Calculated properties

We ran r²SCAN0 on chalcopyrite MnGeP2 (structure from r2SCAN relaxation) and found that its calculated least direct gap is 3.24 eV. We ran DFT-PBEsol on ordered Sn0.375Si0.625 (P3m1, no. 156) and found that its density of states within about 0.4 eV of the Fermi level is 0.219 states/eV per atom. When CB electrons in TaBi3O7 (C222_1, no. 20) is calculated with r²SCAN with spin–orbit coupling, the Seebeck coefficient at 600 K (doping 1e+18 per cm³) is -716 μV/K, the Seebeck coefficient at 600 K (doping 1e+19 per cm³) is -518 μV/K, the Seebeck coefficient at 600 K (doping 1e+20 per cm³) is -321 μV/K and the Seebeck coefficient at 600 K (doping 1e+21 per cm³) is -130 μV/K. When Y5RhPt2 (Pbam) is calculated with DFT (r2SCAN), the calculated band gap with spin-orbit coupling is 0.00 eV. When Rb2CoTiS4 (Fddd) is calculated with r²SCAN+rVV10 shifted to the HSE06 gap, the refractive index at 589 nm (along a) is 2.44, the refractive index at 589 nm (along b) is 2.06 and the refractive index at 589 nm (along c) is 2.02. We ran DFT (r2SCAN) on CdTe (Pmmn) (remark: without LO-TO splitting) and found that its highest zone-center phonon is 161 cm-1. Experimentally, CdTe (F-43m) has a highest zone-centre phonon of 141 cm⁻¹ (Raman scattering). When AlSc6Te2 (P-62m, no. 189) is calculated with DFT (r2SCAN), the mean Bader basin volume (Sc) is 15.1 Å³, the mean Bader basin volume (Al) is 38.3 Å³ and the mean Bader basin volume (Te) is 38.5 Å³. When Ga8Ag (I4/mmm, no. 139) is calculated with DFT (r2SCAN), the resistivity times mean free path along worst axis is 8.73 ×10⁻¹⁶ Ω m². We ran r²SCAN+rVV10 on delafossite PtCoO2(11-20) on top of hexagonal BeO(11-20) and found that its shortest distance across is 1.71 Å and its interface dipole is 0.183 eV. When Ir4Ni (I4/m, no. 87) is calculated with DFT (r2SCAN), the permittivity at 633 nm (ε1) is -27 and the permittivity at 633 nm (ε2) is 45. When Pt5Zr3 (P4/mmm, no. 123) is calculated with DFT (r2SCAN), the electrons per atom (filled shells, Zr 4d) is 2.9, the band centre from the Fermi level (filled shells, Zr 4d) is -3.06 eV, the electrons per atom (filled shells, Pt 5d) is 8.9 and the band centre from the Fermi level (filled shells, Pt 5d) is -3.44 eV. We ran DFT (r2SCAN) on a (21-31) slab of InPd3Mg2 (R-3m, no. 166) and found that its surface energy is 1.01 J/m2. We ran r²SCAN with HSE06 band edges on crystalline Ta3WC4 on amorphous HfO2 (remark: a learned potential made the glass; doubtful) and found that its hole barrier is 3.96 eV. We ran DFT (r2SCAN) on CeEu3O6 (R-3) and found that its site moments (Eu) is 6.18 μB. When fcc Pd(111) on top of trigonal BaSb2O6(10-11) is calculated with r²SCAN+rVV10 (remark: this method failed a lab check: work of separation), the work of separation is 1.28 J/m². When GaMg2Ca5 (Pbam, no. 55) is calculated with DFT (r2SCAN), the field gradient Vzz (Mg) is 0.32 ×10²¹ V/m², the field gradient's asymmetry (Mg) is 0.16, the quadrupole coupling size (Mg) is 1.54 MHz, the highest NQR line (Mg) is 0.460 MHz, the field gradient Vzz (Ga) is 4.41 ×10²¹ V/m² and the field gradient's asymmetry (Ga) is 0.08. When a (0001) slab of Cr3Cu2GeS8 (R-3m, no. 166) (terminated by half a layer of Ge, with Cu beneath) is calculated with DFT (r2SCAN), the moment within spheres of topmost atoms (Cr) is 2.60 μB. When PuLi2Rb2Se4 (C2/m, no. 12) is calculated with r²SCAN+rVV10, the magnetic moment is 0.00 μB/atom. We ran r²SCAN with spin–orbit coupling on p-type carriers in GaInZnTeSe3 (P1, no. 1) and found that its Seebeck coefficient at 600 K (doping 1e+18 per cm³) is 589 μV/K, its Seebeck coefficient at 600 K (doping 1e+19 per cm³) is 393 μV/K, its Seebeck coefficient at 600 K (doping 1e+20 per cm³) is 219 μV/K and its Seebeck coefficient at 600 K (doping 1e+21 per cm³) is 100 μV/K. When Na3Mg2H7 (I4/mmm) is calculated with hybrid DFT (HSE06), the calculated band gap is 4.21 eV. We ran r²SCAN+rVV10 on a (331) slab of BiCdNa (F-43m, no. 216) and found that its surface energy is 0.56 J/m2. We ran DFT (r2SCAN) on Na2NpS3 (C2/m) and found that its volume is 23.1 Å³/atom. We ran DFT (r2SCAN) on In3Cu4Na2 (C2/m, no. 12) and found that its formation energy is 0.09 eV/atom. When InSb with a Zn0.8Ta0.2O1.3 overlayer is calculated with DFT (r2SCAN) (remark: a learned potential made the glass; this method failed its lab check), the insulator density is 6.205 g/cm³ and the insulator's optical permittivity is 3.961.